Calculated properties

| crystal | symmetry | system | lab value | method | remark | formation energy [eV/atom] |
|---|---|---|---|---|---|---|
| Al4AsP3 | P-4m2 | - | - | PBEsol | - | -0.53 |
| Ba2C2O | C2/m | - | - | r²SCAN | - | -1.10 |
| Hf5Zr4C | P-3m1 | no spin | - | r²SCAN | - | -0.17 |
| Ca2WO5 | P2_1/c | - | - | HSE06 | - | -2.74 |
| RbPbF3 | R3c | - | - | LDA | - | -2.64 |
| WO3 | R3c | - | WO3 (P21/c): formation enthalpy = -201.45 kcal/mol (298 K, yellow form) | LDA | - | -2.46 |
| Sc2MgRe | P4/mmm | - | - | r²SCAN | - | -0.09 |
| CsCl-type LiPd | - | - | - | r²SCAN | - | -0.40 |
| SbGaP2 | R3m | - | - | r²SCAN | - | -0.01 |
| BaMgGeBi | I4/mmm | - | - | r2SCAN+rVV10 | - | -0.55 |
| PbMgF6 | R-3 | - | - | r2SCAN+rVV10 | - | -2.79 |
| double perovskite LiLa2TaO6 | - | - | - | r²SCAN | - | -3.39 |
| LiPdSi2 | Cmcm | - | - | PBEsol | doubtful: it includes the strain energy of another functional's geometry | -0.34 |
| AgMgGaTe3 | Cm | - | - | r²SCAN | - | -0.55 |
| CrB-type calcium monosilicide | Cmcm | - | formation enthalpy = -0.5141 eV/atom (powder, 298 K, Knudsen effusion mass spectrometry and microbalance) | PET-OMAD-S (machine-learned potential) | - | -0.59 |
| orthorhombic potassium sulfocyanate | - | - | formation enthalpy = -200.16 kJ/mol (298 K) | r2SCAN+rVV10 | - | -0.54 |
| Sr2C2S | P4/nmm | - | - | r²SCAN | - | -1.05 |
| PtCu2Al | P-3m1 | - | - | r²SCAN | - | -0.17 |
| Li2HgSBr2 | Cmc2_1 | - | - | r2SCAN+rVV10 | - | -1.21 |
| Ba6N2Te3 | R-3c | - | - | r2SCAN+rVV10 | - | -1.52 |
| ZrIBr | Pnma | - | - | r2SCAN+rVV10 | - | -1.25 |
| RhTeCl | P3m1 | - | - | r2SCAN+rVV10 | - | -0.70 |
| Ta2VN3 | P-6m2 | - | - | PBEsol | - | -1.32 |
| Ti3As | Pm-3n | - | - | PBEsol | - | -0.56 |
| NaBa2As | R-3m | - | - | r²SCAN | - | -0.80 |
| PtAuSbTe3 | P3m1 | - | - | r2SCAN+D4 | - | -0.23 |
| Eu2AlF7 | C2/m | - | - | PBE | - | -3.67 |
| Mn2OCl4 | I4_1/amd | - | - | r2SCAN+U | - | -1.22 |
| NbCr4C5 | R-3m | - | - | PBEsol | - | -0.02 |
| Li2BeGeO4 | Pc | - | - | r²SCAN | - | -2.37 |
| CoNiAl2 | P4/mmm | - | - | r²SCAN | - | -0.61 |
| BaHgTiSe4 | I-4 | - | - | r²SCAN | - | -1.26 |